Simulation summary

At the HSE06 hybrid DFT level, Ge2MoV2 (P4/mbm, #127) ((110)-plane biaxial strain: +2%, cell clamped out of plane) shows a near-Fermi-level density of states (DOS, window half-width ≈ 0.2 eV) of 0.545 states/eV per atom, an E(ε) − E(0) of 15.40 meV atom⁻¹ and a mean in-plane stress σ_∥ (positive = tensile) of 8.266 GPa.

According to r2SCAN meta-GGA, B6CaRu2 (Immm, #71) has a ρλ along the worst axis of 19.4 ×10⁻¹⁶ Ω m².

According to r2SCAN meta-GGA, YMgPd4Ga2 (P4/mmm) has an EFG tensor eigenvalue V_zz for Y of 0.18 ×10²¹ V/m², an electric field gradient asymmetry η at the yttrium nucleus of 0.00, an EFG tensor eigenvalue V_zz for Mg of 0.40 ×10²¹ V/m², an electric field gradient asymmetry η at the magnesium nucleus of 0.00, a magnitude of e²qQ/h at the Mg site of 1.91 MHz and a highest-frequency Mg NQR line of 0.572 MHz.

According to HSE06 hybrid DFT, AgAlS2 (R-3m, #166) (under uniaxial strain of -3.6% in the [1-100] direction, other dimensions fixed) has a computed band gap E_g of 2.46 eV. Experiment gives unstrained AgAlS2 (I-42d) a band gap of 3.13 eV (single crystal, room-temperature gap).

At the r2SCAN meta-GGA level, Yb2CuGe4O12 (P-1) shows a theoretical density of 6.04 g/cc.

According to DFT (PBE), C15 Laves phase TaV2 has a local spin moment on Ta of 0.00 μ_B and a local spin moment on V of 0.00 μ_B.

According to r2SCAN meta-GGA, AlGa5Zn6 (C2/m, #12) (remark: metallic, and in good metals electrons carry most of the heat) has a B/G of 3.06, a longitudinal wave velocity of 4.01 km s⁻¹, a sound velocity v_T (shear mode) of 1.91 km s⁻¹, a mean sound velocity v_m of 2.15 km s⁻¹, a Debye temperature θ_D of 254 K and a lower limit of lattice thermal conductivity of 0.69 W/m-K.

According to DFT (PBEsol), a neutral carbon interstitial defect in GeIrTi (P-6m2, #187) (36-site supercell) has a near-Fermi-level density of states (DOS, window half-width ≈ 0.4 eV) of 0.567 states/eV per atom.

According to diffusion Monte Carlo on cohesion (with LDA's fixed nodes, against r²SCAN+rVV10), orthorhombic SiP (Cmc21) has a diffusion Monte Carlo correction to the cohesive energy of -0.18 eV atom⁻¹.

At the r2SCAN meta-GGA level, CrN3Zn2 (Cmc2_1, #36) (absolute temperature 600 K) shows a median mean free path of heat-carrying phonons of 89 nm, a median phonon group velocity (heat-carrying modes) of 3.2 km s⁻¹ and a thermal-conductivity-weighted median phonon lifetime of 23 ps.

According to r2SCAN meta-GGA, CePtSi2 (Cmcm) has a magnetic moment of 0.00 μB/atom.

At the r2SCAN meta-GGA level, Ba2Fe2Ge2N (C2/m, #12) shows a magnetic moment of 0.00 μB/atom.

At the r2SCAN meta-GGA level, CuSn2Sr (Cmcm, #63) shows a phonon contribution to the Helmholtz free energy (T = 50 K) of 19 meV atom⁻¹, a phonon contribution to the Helmholtz free energy (T = 100 K) of 13 meV atom⁻¹, a phonon contribution to the Helmholtz free energy (T = 200 K) of -15 meV atom⁻¹, a phonon contribution to the Helmholtz free energy (T = 298 K) of -54 meV atom⁻¹, a phonon contribution to the Helmholtz free energy (T = 600 K) of -219 meV atom⁻¹ and a phonon contribution to the Helmholtz free energy (T = 1000 K) of -498 meV atom⁻¹.

At the HSE06 hybrid DFT level, AgCa2Ga (Fm-3m, #225) shows a lowest zone-center optical phonon frequency (negative if imaginary) of 62.52 cm⁻¹.

According to r2SCAN meta-GGA, Pt15SbZn4 (P4/mmm, #123) has a Pt–Zn nearest-neighbor distance of 2.73 angstrom, a smallest platinum–platinum separation d_min of 2.75 angstrom and a Pt–Sb nearest-neighbor distance of 2.77 angstrom.

At the r2SCAN meta-GGA level, Al4Co5Cr (P4/mmm, #123) shows a PDOS(E_F) of chromium 3d orbitals per eV per atom of Cr of 1.14, a PDOS(E_F) of cobalt 3d orbitals per eV per atom of Co of 0.36 and a PDOS(E_F) of aluminum 3p orbitals per eV per atom of Al of 0.12.